Computed values

At the PBEsol, from the optical spectrum level, Li2SnBi (space group #123) (wavelength: 633, thickness: 10) shows a Drude plasma energy ħω_p of 7.46 eV.
At the r2SCAN, from the optical spectrum level, CaMoB4 (space group #191) shows a Drude plasma energy ħω_p of 4.63 eV.
At the PBEsol, from the optical spectrum level, NaHg (space group I4/mmm) (wavelength: 800, thickness: 10) shows a Drude plasma energy ħω_p of 6.04 eV.
At the r2SCAN, from the optical spectrum level, Mg6Ta2CdC (space group P-3m1) shows a Drude plasma energy ħω_p of 4.39 eV.
At the r2SCAN, from the optical spectrum level, MgPtCd2 (space group Fm-3m) shows a Drude plasma energy ħω_p of 7.95 eV.
At the r2SCAN, from the optical spectrum level, rutile-type ruthenium dioxide shows a Drude plasma energy ħω_p of 2.82 eV. Experiment gives RuO2 (P42/mnm) a plasma energy of 5.22 eV (Drude term of Drude-Lorentz fit, bulk).
At the r2SCAN+rVV10, from the optical spectrum level, B2 CuBe shows a Drude plasma energy ħω_p of 9.75 eV.
According to r2SCAN, from the optical spectrum, Ti3Pd8In5 (space group Pm-3m) has a Drude plasma energy ħω_p of 4.06 eV.
At the r2SCAN, from the optical spectrum level, Ba2HgGe2 (space group #65) shows a Drude plasma energy ħω_p of 3.50 eV.
According to r2SCAN, from the optical spectrum, Li2Hg (space group #191) has a Drude plasma energy ħω_p of 7.10 eV.
At the r2SCAN, from the optical spectrum level, Li2Hg2Zn (space group P4/m) shows a Drude plasma energy ħω_p of 7.00 eV.
At the r2SCAN, from the optical spectrum level, rock salt niobium nitride shows a Drude plasma energy ħω_p of 10.01 eV. Experimentally, NbN (Fm-3m) has a plasma energy of 10.6 eV (film, ellipsometry).
At the r2SCAN, from the optical spectrum level, NaPdGa (space group Pnma) shows a Drude plasma energy ħω_p of 4.62 eV.
According to r2SCAN+rVV10, from the optical spectrum, KYNi2Te4 (space group #99) has a Drude plasma energy ħω_p of 4.49 eV.
According to r2SCAN, from the optical spectrum, Ni2InSn3 (space group #42) has a Drude plasma energy ħω_p of 5.51 eV.
At the r2SCAN+D4, from the optical spectrum level, AcGeTe4 (space group #31) (wavelength: 633, thickness: 10) shows a Drude plasma energy ħω_p of 4.62 eV.
At the r2SCAN, from the optical spectrum level, ordered Mg0.5Zn0.5Pd (space group #139) shows a Drude plasma energy ħω_p of 7.04 eV.
According to PBE, from the optical spectrum, LuY2C6 (space group #139) (wavelength: 633, thickness: 10) has a Drude plasma energy ħω_p of 6.86 eV.
According to r2SCAN+rVV10, from the optical spectrum, Li3H2 (space group #164) has a Drude plasma energy ħω_p of 3.68 eV.
At the PBEsol, from the optical spectrum level, SnSbTe (space group #164) (wavelength: 300, thickness: 10) shows a Drude plasma energy ħω_p of 1.68 eV.
At the PBE, from the optical spectrum level, KBa2Au3 (space group #164) (wavelength: 633, thickness: 10) shows a Drude plasma energy ħω_p of 3.88 eV.
According to r2SCAN, from the optical spectrum, Sr2Re2O3N3 (space group R-3m) has a Drude plasma energy ħω_p of 5.40 eV.
At the r2SCAN, from the optical spectrum level, Ti3PO2 (space group P-3m1) shows a Drude plasma energy ħω_p of 2.75 eV.
At the r2SCAN+rVV10, from the optical spectrum level, RbCd4Bi2As (space group #166) shows a Drude plasma energy ħω_p of 1.65 eV.